CrNi14Rh (Amm2) by r2SCAN → energy above the convex hull 54 meV per atom, atomization energy per atom 4.59 eV/atom, electronic DOS g(EF) 1.14 per eV per atom, unenhanced Sommerfeld coefficient γ 43.0 mJ/(mol K²), mass per unit volume 9.26 g/cc
InBi (F-43m) by PBEsol → direction-averaged CLTE at 300 K 2.498 ×10⁻⁶ K⁻¹, Grüneisen parameter at 300 K 0.250, molar heat capacity at constant pressure and 300 K 49.06 J/(mol K), standard entropy at 298.15 K 103.08 J/(mol K); vs measured: InBi (P4/nmm): linear thermal expansion coefficient -86 10⁻⁶/K (along c, 300 K); InBi (B10 tetragonal, P4/nmm): Grüneisen parameter 0.6 (298 K, approximate value)
Sc7Rh3 (P63mc) by r2SCAN → energy above the convex hull 34 meV per atom, atomization energy per atom 5.09 eV/atom, electronic DOS g(EF) 0.63 per eV per atom, unenhanced Sommerfeld coefficient γ 14.8 mJ/(mol K²), mass per unit volume 4.99 g/cc
TiWCo5CuAl4 (Pmmm) by PBEsol+DMFT → electronic specific heat coefficient 35.56 mJ/(mol K²)
CsAgSe (Cmcm), element: Ag by r2SCAN+rVV10, harmonic, at constant volume → harmonic vibrational heat capacity at 298 K calculated with r2SCAN 73.2 J/(mol K)
IrNi2InB (P4/mmm) by PBEsol+DMFT → electronic specific heat coefficient 7.600 mJ/(mol K²)
ordered Mo0.5W0.5Ge2 (Cmmm), at 12 GPa by PBEsol+DMFT → electronic specific heat coefficient 1.134 mJ/(mol K²)
amorphous CaLa (atomic ratio Ca:La = 70:30) by r2SCAN (remark: a learned potential made the glass; some cells are partly ordered) → electronic DOS g(EF) 1.3 per eV per atom, unrenormalized Sommerfeld coefficient γ 3.6 ×10⁻⁴ k_B/K per atom
Cr3Rh2N (P4132) by r2SCAN → energy above the convex hull 155 meV per atom, atomization energy per atom 4.59 eV/atom, electronic DOS g(EF) 0.83 per eV per atom, unenhanced Sommerfeld coefficient γ 11.76 mJ/(mol K²), mass per unit volume 8.53 g/cc
NbPdSi (Pnma), +1% uniaxial strain along [100] by PBEsol+DMFT → electronic specific heat coefficient 4.524 mJ/(mol K²)
Ni5Co2Sn (I4/mmm), at 10 GPa by PBEsol+DMFT → electronic specific heat coefficient 114.40 mJ/(mol K²)
Sr2Au6SnSi (Pmmn) by r2SCAN → energy above the convex hull 44 meV per atom, atomization energy per atom 3.75 eV/atom, electronic DOS g(EF) 0.36 per eV per atom, unenhanced Sommerfeld coefficient γ 8.5 mJ/(mol K²), mass per unit volume 10.56 g/cc, formation enthalpy with spin-orbit coupling -0.546 eV/atom
Y2CoAl4Ge2 (I4/mmm) by PBEsol+DMFT → electronic specific heat coefficient 5.022 mJ/(mol K²)
Ag2SeO3 (P21/c) by r2SCAN → isochoric heat capacity CV at T = 50 K 52.8 J/(mol K), isochoric heat capacity CV at T = 100 K 82.8 J/(mol K), isochoric heat capacity CV at T = 200 K 111.0 J/(mol K), isochoric heat capacity CV at T = 298 K 126.0 J/(mol K), isochoric heat capacity CV at T = 600 K 142.2 J/(mol K), isochoric heat capacity CV at T = 1000 K 146.4 J/(mol K)
Ta2CSe2 (P-3m1) by r2SCAN+rVV10 → energy above the convex hull 0.0 meV per atom, atomization energy per atom 6.88 eV/atom, electronic DOS g(EF) 0.16 per eV per atom, unenhanced Sommerfeld coefficient γ 1.95 mJ/(mol K²), mass per unit volume 10.22 g/cc, formation enthalpy with spin-orbit coupling -0.914 eV/atom
L12-ordered CoNi3 by PBEsol+DMFT → electronic specific heat coefficient 110.08 mJ/(mol K²)
CrFe3 (Immm) by r2SCAN → energy above the convex hull 122 meV per atom, atomization energy per atom 4.25 eV/atom, electronic DOS g(EF) 0.73 per eV per atom, unenhanced Sommerfeld coefficient γ 6.84 mJ/(mol K²), mass per unit volume 7.71 g/cc
TiCrP (P-62m) by r2SCAN → mean atomic volume Vat (T = 300 K) 12.83 Å^3/atom, density ρ at T = 300 K 5.65 g/cc, bulk modulus K0 in the static approximation 199 GPa, bulk modulus B at 0 K 192 GPa, bulk modulus B at 300 K 187 GPa, Cp at 300 K 66.0 J/(mol K); vs measured: volume 12.96 Å³/atom (diffraction)
Ag3ThI2Br6 (C2/m) by r2SCAN+rVV10 → energy above the convex hull 58 meV per atom, atomization energy per atom 3.26 eV/atom, electronic DOS g(EF) 0.59 per eV per atom, unenhanced Sommerfeld coefficient γ 16.7 mJ/(mol K²), mass per unit volume 5.71 g/cc, formation enthalpy with spin-orbit coupling -0.953 eV/atom
ordered Ga0.25Al0.75Sb (Pm) by PET-OMAD-S (machine-learned potential) → lowest optical phonon frequency at Γ (imaginary shown as negative) 42.02 cm-1, direction-averaged CLTE at 300 K 4.117 ×10⁻⁶ K⁻¹, Grüneisen parameter at 300 K 0.472, molar heat capacity at constant pressure and 300 K 46.22 J/(mol K), standard entropy at 298.15 K 69.52 J/(mol K)
La2MnRh4As3 (P-4m2) by r2SCAN → energy above the convex hull 31 meV per atom, atomization energy per atom 5.14 eV/atom, electronic DOS g(EF) 0.54 per eV per atom, unenhanced Sommerfeld coefficient γ 12.7 mJ/(mol K²), mass per unit volume 8.73 g/cc
Zr3SnO8 (P-43m) by r2SCAN, harmonic, at constant volume → harmonic vibrational heat capacity at 298 K calculated with r2SCAN 226 J/(mol K)
ZnIn2Se3S (P1) by r2SCAN+rVV10 → isochoric heat capacity CV at T = 50 K 63.0 J/(mol K), isochoric heat capacity CV at T = 100 K 115.5 J/(mol K), isochoric heat capacity CV at T = 200 K 154.0 J/(mol K), isochoric heat capacity CV at T = 298 K 164.5 J/(mol K), isochoric heat capacity CV at T = 600 K 172.2 J/(mol K), isochoric heat capacity CV at T = 1000 K 173.6 J/(mol K)
Co2RhAl3 (P4/mmm) by PBEsol+DMFT → electronic specific heat coefficient 9.750 mJ/(mol K²)